DFT results

compound, symmetry, case, experiment, method, remark, result
A15 Mo3Si, -, ε_biax = -3% in the (110) plane, -, DFT-PBE, -, strain energy 39.31 meV/atom; average in-plane stress (σxx + σyy)/2 (tensile > 0) -14.73 GPa
hexagonal ZrPtGa, "P-62m, no. 189", -, -, DFT-r2SCAN, -, cell volume per atom 17.6 Å3/atom
cubic Rb2AgBiBr6, "Fm-3m, no. 225", -, -, DFT-HSE06, -, computed band gap 2.11 eV
AgCu2Sn, P21/m, "(100) surface, 10.0 Å film", -, PBE+D3(BJ), -, vacuum work function 4.29 eV
half-Heusler HfNiSn, "F-43m, no. 216", -, thermal conductivity 6.7 W/(m K) (300 K), DFT-PBEsol, -, lowest ω_opt(Γ) (< 0 if imaginary) 173.1 cm⁻¹; direction-averaged lattice contribution to the thermal conductivity at 300 K 18.73 W m-1 K-1; mean κ_lat of the monoisotopic crystal at T = 300 K 19.46 W m-1 K-1
hcp Ag, "P63/mmc, no. 194", ε_biax = +0.5% in the (0001) plane, "unstrained Ag (Fm-3m): plasma energy 9.2 eV (optical constants), plasma energy 9.1 eV (300 K, infrared Drude fit), plasma energy 9.2 eV (Drude plasma energy)", DFT-r2SCAN, -, mean density of states in a window of roughly ±0.2 eV centred on EF 0.277 states/eV per atom; Fermi-surface average of vF 13.76 10⁵ m/s; isotropically averaged Drude plasma energy 9.187 eV; Drude plasma frequency for light polarized in the basal plane 9.161 eV; ωp ∥ c 9.239 eV; direction-averaged ρλ 8.499 10⁻¹⁶ Ω m²
trigonal Gd2CH2, "P-3m1, no. 164", -, -, DFT-r2SCAN, -, B0 93 GPa
trigonal Ba2BeIrO6, "P-3m1, no. 164", -, -, DFT-r2SCAN, -, site magnetic moment (max.) 0.93 Bohr magnetons; magnetization 0.00 T; energy advantage of parallel spin alignment over the best alternative arrangement -116 meV per magnetic atom
monoclinic H4P2O2, "P21, no. 4", -, -, r2SCAN+D4, -, cell volume per atom 11.7 Å3/atom
cubic NaSbF6, "Fm-3m, no. 225", at a pressure of 5 GPa, NaSbF6 (Fm-3m) at ambient pressure: volume 17.13 Å³/atom (diffraction), DFT-PBE, -, cell volume per atom 17.0 Å3/atom
rhombohedral LiErSe2, "R-3m, no. 166", -, -, r2SCAN+rVV10, -, density ρ 6.18 g/cm^3; ΔE vs. competing phases -67 meV/atom
anatase TiO2, "I41/amd, no. 141", -, "linear thermal expansion coefficient 10.2 10⁻⁶/K (anatase, polycrystal), linear thermal expansion coefficient 4.469 10⁻⁶/K (in the basal plane, 298.15 K, synchrotron powder X-ray diffraction), linear thermal expansion coefficient 8.19 10⁻⁶/K (anatase, along c, 313 K)", "PET-OMAD, quasi-harmonic to first order (on a structure that the potential relaxed and DFT didn't)", -, "αL (directional avg., 300 K, ML potential) 8.1 10⁻⁶/K; average coefficient of linear thermal expansion between 300 and 1000 K from a machine-learned interatomic potential 9.7 10⁻⁶/K; linear thermal expansion coefficient along the a axis at 300 K from a machine-learning potential 6.3 10⁻⁶/K; coefficient of thermal expansion in the b direction at 300 K calculated with a machine learning interatomic potential 6.3 10⁻⁶/K; coefficient of linear thermal expansion parallel to c at 300 K (machine learning force field) 11.6 10⁻⁶/K"
hexagonal Mo2Re2C3, "P63/mmc, no. 194", -, -, DFT-PBE, -, B0 371 GPa
1144-type CsSrFe4As4, -, -, -, DFT-r2SCAN, -, site magnetic moment (max.) 2.91 Bohr magnetons; magnetization 0.00 T; unsigned degree of spin polarisation at EF 0.0 %; energy advantage of parallel spin alignment over the best alternative arrangement -242 meV per magnetic atom
monoclinic CaO2, "C2/c, no. 15", -, -, the Bethe-Salpeter equation (on r2SCAN's bands), -, "Eb^BSE (lowest singlet exciton) 1.911 eV; energy offset ΔE of the lowest optically bright exciton from the lowest singlet state 1298 meV; energy difference ΔE between the first non-dark singlet state and the lowest singlet state 0.000 meV; first bright exciton's total oscillator strength 0.23 per nm³; f_osc (first bright exciton, optimal polarization) 0.7 per nm³; exciton singlet–triplet splitting 1069.0 meV"
trigonal BaMn5O6, "P31m, no. 157", -, -, r2SCAN+U, -, cell volume per atom 14.7 Å3/atom
tetragonal MgZn2O3, "I-4m2, no. 119", ε_biax = -1% in the (100) plane, -, DFT (LDA), -, strain energy 1.652 meV/atom; average in-plane stress (σxx + σyy)/2 (tensile > 0) -2.259 GPa
alpha-YC2, -, -, -, DFT-r2SCAN, -, mean density of states in a window of roughly ±0.2 eV centred on EF 0.248 states/eV per atom; Fermi-surface average of vF 9.540 10⁵ m/s; isotropically averaged Drude plasma energy 6.974 eV; Drude plasma frequency for light polarized in the basal plane 6.399 eV; ωp ∥ c 8.001 eV; direction-averaged ρλ 10.65 10⁻¹⁶ Ω m²
cubic LiPdZnGe, "F-43m, no. 216", -, -, DFT-r2SCAN, -, cell volume per atom 14.1 Å3/atom
orthorhombic AlSeCl, "Pnnm, no. 58", "gap: G0W0, wavelength: 589, thickness: 500", -, "r2SCAN+rVV10 with independent particles and G0W0's gap, where absorption reaches 1 per μm", "by direct transitions alone, 0.33 eV above the indirect gap", E(α = 1 μm⁻¹) 6.14 eV
cubic Li4Cl3F, "Pm-3m, no. 221", -, -, DFT-PBEsol, -, cell volume per atom 14.5 Å3/atom
YAlN2, P3m1, -, -, DFT-PBEsol, -, ΔHf -1.33 eV atom⁻¹
Ni3P, P6322, -, -, DFT-PBE, -, mean density of states in a window of roughly ±0.2 eV centred on EF 0.430 states/eV per atom
Rb2MoO3(SeO3), R3m, -, -, DFT-r2SCAN, -, density ρ 4.58 g/cm^3; ΔE vs. competing phases 84 meV/atom; cohesive energy 4.43 eV atom⁻¹